## rhombohedral Ti5In2N3 [R-3m, rhombohedral]
DFT (r2SCAN) results
length of lattice vector a: 3.064 Å
c-axis length: 49.36 Å
ρ: 6.345 g cm⁻³
average distance from each atom to its closest neighbor: 2.267 Å

## tetragonal Ir2Ni3Cu3Al8 [P4mm, tetragonal], Zn substituting for Cu (Zn_Cu) (next to 8 Al, 1 Cu and 5 Ir), sublattice concentration 1/6
DFT (r2SCAN) results
length of lattice vector a: 4.125 Å
c-axis length: 12.00 Å
mean distance between the dopant and its 14 nearest neighbours: 2.776 Å
relative variation of the volume per atom: 0.603 %

## orthorhombic Cs2ZnSn3Se8 [P2_12_12_1, orthorhombic]
rev-vdW-DF2 results
length of lattice vector a: 7.842 Å
unit cell dimension b: 12.546 Å
c-axis length: 18.478 Å
measured: a = 7.815, b = 12.653, c = 18.375 Å (293 K, diffraction, on the paper's own axes)

## tetragonal BaCu2SnGe [I4mm, tetragonal], (001) biaxial strain, ε = +2.4%
DFT (r2SCAN) results
length of lattice vector a: 4.608 Å
c-axis length: 10.59 Å
ρ: 6.729 g cm⁻³
average distance from each atom to its closest neighbor: 2.746 Å
distance from barium to the closest atom in its first coordination shell: 3.420 Å
longest center-to-vertex distance in the Ba coordination polyhedron: 3.863 Å

## MgSn2As2 [R-3m]
DFT (r2SCAN) results
length of lattice vector a: 4.059 Å
c-axis length: 25.38 Å
ρ: 5.662 g cm⁻³
average distance from each atom to its closest neighbor: 2.781 Å

## Sc3Hf5N8 [R-3m]
DFT (r2SCAN) results
length of lattice vector a: 6.380 Å
c-axis length: 15.63 Å

## In4GaP2Sb3 [R3m], +1% biaxial strain in the (0001) plane
DFT (r2SCAN) results
length of lattice vector a: 4.435 Å
c-axis length: 53.62 Å
ρ: 5.215 g cm⁻³
average distance from each atom to its closest neighbor: 2.633 Å
distance from antimony to the closest atom in its first coordination shell: 2.699 Å
longest center-to-vertex distance in the Sb coordination polyhedron: 2.840 Å

## Mg2LaAg [F-43m], Sr substituting for La, 1 in 8
DFT (r2SCAN) results
length of lattice vector a: 7.343 Å
mean distance between the dopant and its 8 nearest neighbours: 3.216 Å
relative variation of the volume per atom: 0.844 %

## orthorhombic BaSi2 [Pnma], +1.5% biaxial strain in the (010) plane
DFT (r2SCAN) results
length of lattice vector a: 9.177 Å
unit cell dimension b: 6.681 Å
c-axis length: 11.77 Å
ρ: 3.562 g cm⁻³
average distance from each atom to its closest neighbor: 2.739 Å
distance from silicon to the closest atom in its first coordination shell: 2.389 Å
measured: BaSi2 (Pnma): a = 8.92, b = 6.75, c = 11.57 Å (diffraction, on the paper's own axes); unstrained BaSi2 (orthorhombic BaSi2 type, Pnma): density = 3.54 g/cm³

## tetragonal spinel LiZnNbO4 [P4322]
revPBE+D3 results
length of lattice vector a: 6.081 Å
c-axis length: 8.356 Å
measured: a = 6.082 Å (tetragonally distorted spinel)

## tetragonal InGa2 [I4/mmm, tetragonal], (001) biaxial strain, ε = +3%
DFT (r2SCAN) results
length of lattice vector a: 3.483 Å

## tetragonal ordered NbCo2Al0.5Ga0.5 [P4/mmm, tetragonal], P4/mmm atomic arrangement with 33% mixed pairs
DFT (r2SCAN) results
length of lattice vector a: 3.919 Å
c-axis length: 6.562 Å
ρ: 8.540 g cm⁻³
average distance from each atom to its closest neighbor: 2.504 Å